When Ba2CePtO6 (Fm-3m) is calculated with r²SCAN, the volume is 15 Å³/atom. When Ba2CePtO6 (Fm-3m) is measured, the volume is 14.86 Å³/atom (diffraction).
When SrAu4In2Al (R-3m) is calculated with r²SCAN, the electrons per atom (filled shells, Au 5d) is 9.7, the band centre from the Fermi level (filled shells, Au 5d) is -5.05 eV, the electrons per atom (filled shells, In 5s) is 1.4, the band centre from the Fermi level (filled shells, In 5s) is -5.53 eV, the electrons per atom (filled shells, In 5p) is 2.4 and the band centre from the Fermi level (filled shells, In 5p) is -3.27 eV.
When Y6RhS5 (C2/m) is calculated with r²SCAN (remark: metallic, and in good metals electrons carry most of the heat), the electronic thermal conductivity by Wiedemann Franz at 300 K is 7.2 W/(m K), the bulk over shear modulus is 1.72, the longitudinal sound speed is 5.46 km/s, the transverse sound speed is 3.12 km/s, the mean sound speed is 3.47 km/s, the Debye temperature is 370 K and the minimum lattice thermal conductivity is 0.84 W/(m K).
When Hf2Ge (I4/mcm) (+4.5% uniaxial deformation along [100]) is calculated with r²SCAN, the resistivity at 300 K is 26 μΩ cm. Experimentally, unstrained Hf2Ge (I4/mcm) has a resistivity of 40 μΩ cm (polycrystal, 293 K, four-probe).
We ran r2SCAN with spin–orbit coupling on mixed-valence perovskite CsAuCl3 (remark: The undoped crystal's own electrons and holes change the coefficient by 10 μV/K or more up to 10¹⁸ per cm³ at 600 K and up to 10¹⁹ at 900 K, and the second set's often at heavier doping and lower temperature too. Those values, of which some even have their sign reversed, hang on the gap, and on giving electrons and holes the same relaxation time. r2SCAN usually makes a gap too narrow. HSE06 gives these bands a gap of 0.94 eV) and found that its undoped carriers of each sign (300 K) is 1.3e+15 per cm³, its undoped carriers of each sign (600 K) is 6e+17 per cm³ and its undoped carriers of each sign (900 K) is 6.2e+18 per cm³.
When Ca3CoScO6 (R-3c) (calculated at 600 K) is calculated with r2SCAN+U, the cubic forces at classical thermal displacements percent of harmonic is 18, the four phonon percent of heat carrying phonons scattering is 12 and the tunnelling percent of conductivity is 20.
We ran HSE06 on SmV2O6(IO3) (Pbcm) (remark: 4f levels left out) and found that its theoretical band gap is 3.9 eV.
When KZr4Te8 (R-3m) is calculated with r2SCAN+rVV10, the theoretical band gap is 0.0 eV.